Q: What does MEAM (force field) give for titanium (Ti) (Im-3m)?
A: The cell volume per atom is 17.4 Å³/atom.
In the lab, Ti (Im-3m) shows a volume of 17.68 Å³/atom (298 K, diffraction).

Q: What does r2SCAN, on the structure from r2SCAN give for B2NaO6Ta (R-3)?
A: The r2SCAN electronic dielectric constant ε_∞ is 3.30.

Task: estimate the GGA-PBE result for FeLi2N (P6/mmm).
Answer: net magnetic moment μ 0.00 μB/atom

Q: What does PET-OMAD, quasi-harmonic to first order (on a structure that the potential relaxed and DFT didn't) give for Hg2InPd2 (P4/mbm)?
A: The average linear thermal expansion coefficient at room temperature (machine-learning potential) is 15.9 10⁻⁶/K, the α_a(300 K) from a machine-learned interatomic potential is 6.5 10⁻⁶/K, the linear thermal expansion coefficient along the b axis at room temperature from a machine-learned potential is 6.5 10⁻⁶/K and the coefficient of linear thermal expansion parallel to c at room temperature (machine learning force field) is 34.7 10⁻⁶/K.

Task: estimate the r2SCAN meta-GGA result for Tm3InB (Pm-3m) (remark: 4f levels left out).
Answer: calculated band-gap energy 0.00 eV

Task: estimate the PET-OMAD-S (machine-learned potential) result for C15 V2Zr (Fd-3m) (remark: without LO-TO splitting).
Answer: ω_max(Γ) 278 cm^-1

Task: estimate the r2SCAN meta-GGA result for NaPZn (P4/nmm).
Answer: formation energy from the elements -0.53 eV per atom

Task: estimate the PBEsol+DMFT at 600 K result for B2Li2Mn3O7 (Cc).
Answer: percentage of magnetic-ion-derived states at the poorer edge of the DMFT gap E_g, reported as 0 if E_g is zero or set by a wide band 0.0 %